Simulation summary

r2SCAN+rVV10 run on Sb₂SiS₆ (space group #43) finished: calculated band gap = 2.25 eV
DFT (PBEsol) run on CrGa (space group #4) (remark: doubtful: it relaxed to a cell whose proportions differ from the given one's by over 8%) finished: density of states within about 0.2 eV of the Fermi level = 0.443 states/eV per atom, largest spin moment on one atom = 1.717 μB
r2SCAN meta-GGA run on NaCl-type LaN finished: electron density of states mass = 0.70 m_e, effective density of conduction states at 300 K = 1.5e+19 per cm³, distance to the next conduction band = 3.80 eV, hole mass = 0.68 m_e, hole density of states mass = 2.2 m_e, effective density of valence states at 300 K = 8e+19 per cm³
DFT-LDA run on CeTiGe (space group #129) finished: net moment = 0.00 μB/atom
r2SCAN+U run on Cs2Cu3ThF12 (space group C2) finished: energy above hull = 48 meV/atom, density = 5.04 g/cm³, formation energy with spin-orbit coupling = -2.846 eV/atom
r2SCAN meta-GGA run on cubic Y₂O₃ (space group #206), excess electron self-trapped as a small polaron (remark: the carrier may be free) finished: trapping energy = 0.41 eV, level below conduction band = 1.69 eV, distortion energy = 1.28 eV
r2SCAN meta-GGA run on Nb3VC2P2 (space group P3m1) finished: bulk modulus = 232 GPa
r2SCAN meta-GGA run on Y₅Zr (space group #38) finished: plasma frequency = 2.62 eV, rms Fermi velocity = 2.68 ×10⁵ m/s, resistivity times mean free path = 20.5 ×10⁻¹⁶ Ω m², lowest plasma frequency = 2.12 eV, highest plasma frequency = 2.94 eV, resistivity times mean free path along best axis = 16.3 ×10⁻¹⁶ Ω m²
r2SCAN meta-GGA run on Sc3Ru2Pd (space group P4/mmm) finished: field gradient Vzz (Ru) = 2.27 ×10²¹ V/m², field gradient's asymmetry (Ru) = 0.00, quadrupole coupling size (Ru) = 25.2 MHz, highest NQR line (Ru) = 7.56 MHz, field gradient Vzz (Pd) = -6.04 ×10²¹ V/m², field gradient's asymmetry (Pd) = 0.00
DFT (PBEsol) run on SrAg₂Te₂ (space group #139) (remark: without LO-TO splitting) finished: top optical phonon = 133 cm-1
DFT (PBEsol) run on Mo₃W₃Si₂ (space group #155), (0001) in-plane biaxial strain of +2% finished: volume = 14.9 Å³/atom
r2SCAN+rVV10 run on GaP(110) [F4̄3m]/MgO₂H₂(0001) [P3̄m1] finished: work of separation = 0.22 J/m², shortest distance across = 2.61 Å, interface dipole = 0.22 eV
r2SCAN+rVV10 run on Cs₂SeI₂Br₄ (space group #139) finished: volume = 36.6 Å³/atom
r2SCAN meta-GGA run on Ag₃AuSeS (space group #199) finished: electron density of states mass = 0.21 m_e, effective density of conduction states at 300 K = 2.4e+18 per cm³, distance to the next conduction band = 0.51 eV, hole mass = 0.99 m_e, hole density of states mass = 1.8 m_e, effective density of valence states at 300 K = 6.1e+19 per cm³
r2SCAN meta-GGA run on Sc₂Se (space group #186) finished: lowest optical phonon at the zone centre (negative if imaginary) = 58.94 cm⁻¹
r2SCAN+SOC run on Y₂SiO₅ (space group #62), positive charge carriers (holes) finished: Seebeck coefficient at 300 K (doping 1e+18 per cm³) = 754 μV/K, Seebeck coefficient at 300 K (doping 1e+19 per cm³) = 556 μV/K, Seebeck coefficient at 300 K (doping 1e+20 per cm³) = 358 μV/K, Seebeck coefficient at 300 K (doping 1e+21 per cm³) = 165 μV/K
AM05 run on ZrAuCu₄ (space group #216) finished: energy of formation = -0.29 eV/atom
MS-B86bl run on InGaZnO₄ (space group #160), 2.5 GPa finished: calculated band gap = 1.49 eV; vs expt.: InGaZnO4 (R-3m) at ambient pressure: band gap 3.27 eV (powder, optical gap)
HSE06 hybrid DFT run on Fr₂TaI₆ (space group #139) finished: calculated band gap = 0.85 eV
rVV10 run on As₂SSe₂ (space group #166), (0001) in-plane biaxial strain of +1.5% finished: lowest optical phonon at the zone centre (negative if imaginary) = -37.57 cm⁻¹
r2SCAN+rVV10 run on KLiPa₂Se₅ (space group #140) finished: energy above hull = 0.0 meV/atom, cohesive energy = 4.93 eV/atom, density = 6.62 g/cm³, formation energy with spin-orbit coupling = -1.625 eV/atom
PBEsol+DMFT run on CoNi₃Al₂ (space group #10) finished: largest lasting moment of a d shell in the paramagnet = 0.868 μB, largest instantaneous moment of a d shell = 1.592 μB, mass enhancement of the quasiparticles = 2.027
r2SCAN meta-GGA run on La₆Mg₂FeCo (space group #160) finished: colour CIELAB (L*) = 79, colour CIELAB (a*) = -4, colour CIELAB (b*) = 6, colour CIELAB (C*) = 8
r2SCAN+U linear response run on Gd₂Mn₂Ni₅Cu₃ (space group #63), transition: Curie finished: mean-field Curie temperature by linear response = 792 K, Curie-Weiss temperature by linear response = -168 K, magnon bandwidth by linear response = 154 meV, spin-wave stiffness by linear response = 700 meV Å²